* tetragonal SrTl2Ga2 (space group I4/mmm, #139): r²SCAN magnetic moment per atom 0.00 μB/atom
* rhombohedral Cs3FeS3 (space group R3m, #160): r²SCAN D_calc 3.50 g cm⁻³, signed distance to the hull of all other phases (positive above) 175 meV per atom, cohesive energy 3.25 eV/atom
* cubic Tl4Al3Ge3O12Cl (space group P-43n, #218): r²SCAN D_calc 5.05 g cm⁻³, signed distance to the hull of all other phases (positive above) 22 meV per atom, cohesive energy 4.92 eV/atom
* cubic NiP2: r²SCAN fully quasi-harmonic mean linear thermal expansivity at room temperature computed with r2SCAN 7.5 ×10⁻⁶ K⁻¹, r²SCAN fraction of the positive part of CTE(300 K) compensated by modes with γ_i < 0 0.0 %
* tetragonal Rb4Cu4Br8Cl3 (space group P4/mmm, #123): r²SCAN+rVV10 D_calc 4.40 g cm⁻³, signed distance to the hull of all other phases (positive above) 13 meV per atom, cohesive energy 3.06 eV/atom, density of states at the Fermi level 0.20 per eV per atom
* α-alane (AlH3), +1.5% biaxial strain in the (0001) plane: HSE06@PBE computed minimum direct band gap 3.709 eV; vs experimental value: unstrained AlH3 (R-3c): optical gap 3.72 eV (powder, UV-vis diffuse reflectance absorption edge)
* CsSrBr2Cl (space group P42/mcm): r²SCAN+rVV10 formation enthalpy -2.41 eV/atom
* cubic TlAg3O3 (space group I4132, #214): r²SCAN volume per atom 19.9 Å3/atom
* monoclinic LiBr3·H2O (space group Cm, #8): derived from perturbation theory for the dielectric response (r²SCAN) in-plane birefringence 0.513
* orthorhombic TaIr (space group Pmma, #51): r²SCAN volume per atom 15.8 Å3/atom; vs experimental value: volume 15.47 Å³/atom (diffraction)
* trigonal KAu3Se2 (space group P-3m1, #164): HSE06 computed energy band gap 1.64 eV
* cubic Lu2MgS4 (space group Fd-3m, #227): r²SCAN+rVV10 D_calc 5.14 g cm⁻³, signed distance to the hull of all other phases (positive above) -6 meV per atom, cohesive energy 5.49 eV/atom
* tetragonal WNbGeSi3 (space group P4mm, #99): r²SCAN lowest optical phonon frequency at Γ (imaginary shown as negative) 145.4 1/cm, phonon-limited resistivity along the c axis at room temperature 48.24 μΩ·cm, total EPC strength λ 0.207, electronic mean free path at room temperature 13.59 nm
* epsilon-TaN (space group P-62m, #189): LDA (remark: doubtful: it includes the strain energy of another functional's geometry) formation enthalpy -1.56 eV/atom; vs experimental value: TaN (hexagonal): formation enthalpy -251 kJ/mol (298 K)
* Ta2MoN3 (space group P-6m2): r²SCAN formation enthalpy -0.99 eV/atom
* hexagonal TiWRuC (space group P-6m2, #187): PET-MAD-S 1.6 (machine-learned potential) formation enthalpy -0.41 eV/atom